Simulation summary

* platinum aluminum germanide PtAlGe [No. 216]: DFT (r2SCAN) bulk elastic modulus 141 GPa
* CsInP2O7 [P21/c]: DFT (r2SCAN) square root of the per-axis mean-square displacement (MSD) of Cs at 298 K 0.133 Å, square root of the per-axis mean-square displacement (MSD) of In at 298 K 0.075 Å, square root of the per-axis mean-square displacement (MSD) of P at 298 K 0.081 Å, square root of the per-axis mean-square displacement (MSD) of O at 298 K 0.118 Å
* intermetallic Sc2HfNi [No. 63]: DFT (r2SCAN) bare conduction-electron plasma energy E_p 2.59 eV, unscreened plasma energy (minimum over polarisation directions) 1.97 eV, energy of the lowest plasmon mode 7.74 eV, plasmonic quality factor −ε_1/ε_2 at 633 nm 0.04, opaque-surface solar absorptance α_sol 45 %, visible light transmission (VLT) through a 10 nm film 26 %
* Rb2Pu3O8(SeO3)2 [No. 2]: r²SCAN+U EFG tensor eigenvalue V_zz for Rb -3.61 ×10²¹ V/m², EFG asymmetry (Rb) 0.43, magnitude of e²qQ/h at the Rb site 11.6 MHz, position of the highest-frequency peak in the rubidium NQR spectrum 6.00 MHz, EFG tensor eigenvalue V_zz for Se -34.9 ×10²¹ V/m², EFG asymmetry (Se) 0.06
* bismuth diselenide (BiSe2) [No. 12]: r²SCAN shifted to the HSE06 gap + spin-orbit coupling theoretical onset–gap separation (E_onset − E_gap) 0.33 eV, direct absorption edge (α = 10 μm⁻¹) 1.04 eV, direct optical absorption coefficient α at λ = 589 nm 39 per μm, ideal solar conversion efficiency of a 0.5 micron thick PV cell without phonon-assisted absorption 8.9 %
* BaSbO2Cl [No. 63], oxygen vacancy (VO): DD-RSH-CAM (0/2+) defect level above the top of the valence band 2.37 eV, (0/2+) defect level below the bottom of the conduction band 2.71 eV, acceptor ionization energy (1−/0) 4.00 eV, (1−/0) defect level below the bottom of the conduction band 1.08 eV, (2−/1−) defect level above the top of the valence band 4.50 eV, (2−/1−) defect level below the bottom of the conduction band 0.58 eV
* anhydrous calcium sulfate (CaSO4) [No. 141]: HSE06+BSE binding energy of the lowest Q = 0 exciton 1.264 eV, n_BSE(589 nm) 1.721; vs measured: CaSO4 (orthorhombic, Cmcm): refractive index = 1.569 (single value listed)
* hafnium chromium nitride Hf4CrN5 [No. 166], neutral nitrogen vacancy (VN) (site 1 of 3), relative to the pure elements, supercell of 40 atoms: PET-OMat-S (machine-learned potential) E_f 3.38 eV
* B11 TiAu [No. 129]: vdW-DF2 formation energy per atom -0.39 eV per atom
* intermetallic Sc2HfCu3 [No. 65]: DFT (r2SCAN) spectral reflectance R(λ) at 450 nm 33 %, spectral reflectance R(λ) at 550 nm 40 %, spectral reflectance R(λ) at 633 nm 47 %, spectral reflectance R(λ) at 650 nm 48 %
* C3Cl3N3 [No. 15], at 2 GPa: r²SCAN+D4 atomic volume 15.1 Å^3/atom; vs measured: C3Cl3N3 (Pmmn) at ambient pressure: volume = 21.63 Å³/atom (diffraction)
* Tm8CoIn3 [P63mc]: DFT (r2SCAN) shear modulus G 36.8 GPa, E 91.5 GPa, Poisson's ratio (μ) 0.25, ρ 9.47 g cm⁻³, K 59.1 GPa, universal elastic anisotropy (A_U) 0.24
* bismuth indium tantalum oxide BiInTa2O8 [No. 2]: r²SCAN shifted to the HSE06 gap refractive index (589 nm, 16° from c) 2.25, refractive index n at 26° from [010] (λ = 589 nm) 2.28, 589 nm index of refraction with vibration direction approximately normal to (100) 2.33
* intermetallic Ni2PdSn4 [No. 166]: DFT (r2SCAN) formation energy per atom -0.26 eV per atom
* intermetallic MgVCoRu [No. 216]: DFT (r2SCAN) atomic volume 13.0 Å^3/atom
* calcium lanthanum phosphide CaLa3P4 [No. 221]: r²SCAN+rVV10 average Bader volume per Ca atom 14.2 Å3, average Bader volume per La atom 22.2 Å3, average Bader volume per P atom 33.9 Å3